formula  symmetry  case  theory  remark  result  measured
Pt2 Sr1 Zn3  P6/mmm  -  DFT (r2SCAN)  -  lowest optical phonon at the zone centre (negative if imaginary) 82.78 cm⁻¹  -
α-Mg₃Bi₂  P-3m1  cobalt atom occupying a magnesium lattice site, 2d position, fractional coordinates 1/3, 2/3, 0.37, growth conditions that best promote this defect  r²SCAN+rVV10 with HSE06 band edges  -  formation energy with Fermi level in mid gap 1.36 eV  -
ordered Ga₀.₂Sc₀.₈N  I4/m  -  DFT (r2SCAN)  -  lowest optical phonon at the zone centre (negative if imaginary) 85.59 cm⁻¹  -
Co3 Ni1  P4/nmm  -  EAM (force field)  -  shear modulus (Hill average) 66.98 GPa; Young's modulus (Hill average) 178.6 GPa; elastic constant C11 297.2 GPa; elastic constant C12 83.03 GPa; elastic constant C13 155.2 GPa; elastic constant C33 221.8 GPa  -
lizardite Mg₃Si₂O₅(OH)₄  P6₃cm  -  r²SCAN+rVV10  -  field gradient Vzz (Mg) 0.65 ×10²¹ V/m²; field gradient's asymmetry (Mg) 0.56; quadrupole coupling size (Mg) 3.12 MHz; highest NQR line (Mg) 0.887 MHz; field gradient Vzz (Si) -2.05 ×10²¹ V/m²; field gradient's asymmetry (Si) 0.00  -
ordered CaSe₀.₅S₀.₅  R-3m  hole transport  HSE06 with spin–orbit coupling  -  highest power factor over relaxation time (with a coefficient of at least 100 microvolt per K, 300 K) 4.8 ×10¹⁰ W/(m K² s)  -
AgInGeS4  I-4  -  DFT (r2SCAN)  -  energy of formation -0.51 eV/atom  -
Ba2 Ni1 Rh1  R3m  -  r²SCAN+rVV10  -  wavelength (dip in reflectance) 610 nm; reflectance (dip in reflectance) 42 %  -
erbium aluminum garnet (Er₃Al₅O₁₂)  -  -  DFT (PBEsol)  -  longitudinal speed of sound 7.16 km/s; transverse speed of sound 4.10 km/s; Debye temperature 618 K  Debye temperature = 630 K
Ca1 O4 Sc2  Cmcm  vacant scandium site  r²SCAN with HSE06 band edges  further charges may be stable  unpaired electrons (charge +1) 0.00; unpaired electrons (charge -2) 1; unpaired electrons (charge -3) 0.00  -
ZrS₃(001) with a Ni₃Sn₄(001) overlayer  -  -  r²SCAN+rVV10  this method failed a lab check: work of separation  work of separation 0.73 J/m²  -
B2 Co7 Y3  R-3m  -  DFT (r2SCAN)  -  mean Bader charge (Y) 1.52 e; mean Bader charge (Co) -0.48 e; mean Bader charge (B) -0.58 e  -
ScIrGe  Pnma  -  HSE06 with spin–orbit coupling  -  undoped carriers of each sign (300 K) 1.3e+20 per cm³; undoped carriers of each sign (600 K) 2.1e+20 per cm³; undoped carriers of each sign (900 K) 3.2e+20 per cm³  -
Cu1 Ge1 La3 S7  P6₃  germanium-on-lanthanum antisite defect  hybrid DFT (HSE06)  further charges may be stable  transition level above valence band (+1/-1) 0.53 eV; transition level below conduction band (+1/-1) 2.18 eV  -
C₉H₁₀ClNO₃S  P-1  -  r²SCAN+rVV10 shifted to the HSE06 gap  -  refractive index at long wavelengths 1.73; electronic permittivity 2.99; refractive index at 589 nm 1.76; birefringence at long wavelengths 0.262; birefringence at 589 nm 0.289; Abbe number 30  -
Cr1 Mo1 P8  C2  -  PET-OMat-S (machine-learned potential)  -  bulk modulus 122 GPa  -
Mg3Si4O10F2  Cc  ion: Mn2+  a hybrid's calculation of manganese's light (HSE06 ΔSCF on r²SCAN+U's structure, scaled to measurement)  -  energy of Mn²⁺'s emission 1.79 eV  -
C₇H₅NO₅Sr  P-1  -  r²SCAN+rVV10  -  elastic constant (C11) 57.0 GPa; elastic constant (C12) 32.8 GPa; elastic constant (C13) 29.0 GPa; elastic constant (C22) 46.9 GPa; elastic constant (C23) 22.0 GPa; elastic constant (C33) 125 GPa  -
K2MgSb  P4/nmm  -  DFT (PBEsol)  -  volume 40.1 Å³/atom  -
Ga1 Ir1 La1 O6  P-31c  for T = 300 K  DFT (r2SCAN)  -  cubic forces at classical thermal displacements percent of harmonic 15; four phonon percent of heat carrying phonons scattering 5; tunnelling percent of conductivity 9  -
Ti3TaGa2N2  P3m1  -  DFT (r2SCAN)  -  volume 13.1 Å³/atom  -
Au1 Pt2 Sr5  I4/mcm  -  DFT (r2SCAN)  -  resistivity times mean free path along worst axis 35.9 ×10⁻¹⁶ Ω m²  -
MgSc4Ag  -  (101) film, about 13 Å thick  DFT (PBEsol)  -  computed band gap 0.00 eV  -
Co3 Ru1 Zr2  R-3m  -  r²SCAN with spin–orbit coupling  -  orbital moments (spins along c, Co) 0.075 μB; orbital moments (spins along a, Co) 0.084 μB  -